| Crystal | Space group | System | Functional | Calculated optical gap [eV] | experiment |
|---|---|---|---|---|---|
| K2Ce(PO4)2 | I41/amd, no. 141 | r2SCAN-optimized structure | r2SCAN with independent particles and HSE06's gap, where absorption reaches 1 per μm | 3.18 | K2Ce(PO4)2 (P21/c): band gap 2.46 eV (optical absorption) |
| Cd4As2I3 | Pa-3, no. 205 | using the r2SCAN-rVV10 relaxed structure | r2SCAN+rVV10 with independent particles and HSE06's gap, where absorption reaches 1 per μm | 2.35 | - |